Computed values

crystal	space group	system	expt.	theory	calculated band gap [eV]
FeTa2S6	P-31m	-	-	r2SCAN+rVV10	0.0
InCa2NaCl8	P2/m	-	-	HSE06 hybrid DFT	4.8
Sn2P	Cmcm	-	-	r2SCAN meta-GGA	0.0
VTiAlO6	P4_2nm	-	-	r2SCAN meta-GGA	1.4
ordered InSe0.75S0.25	Pmn2_1	-	-	r2SCAN+rVV10	0.8
ZnMg2N2	C2/m	-	-	r2SCANh	1.7
C16H4I4P4	P-1	at 1.5 GPa	-	r2SCAN meta-GGA	1.1
cubic double perovskite NbYBa2O6	-	-	band gap 3.8 eV (powder, diffuse reflectance)	HSE06 hybrid DFT	4.5
In2Li2GeS6	Cc	-	band gap 3.45 eV	r2SCAN0	4.1
KCsSb	R-3m	-	-	r2SCAN meta-GGA	0.5
Na8UO6	R-3	-	-	HSE06 hybrid DFT	1.2
Pd2LaBa	P4/mmm	-	-	HSE06 hybrid DFT	0.0
Al2Ga3Sc3	Cmcm	-	-	r2SCAN meta-GGA	0.0
Ni17Ca2	R-3m	-	-	r2SCAN meta-GGA	0.0
Ir3NiCa2Sb4	P-4m2	-	-	r2SCAN meta-GGA	0.0
K2UTcO6	Fm-3m	-	-	HSE06 hybrid DFT	1.9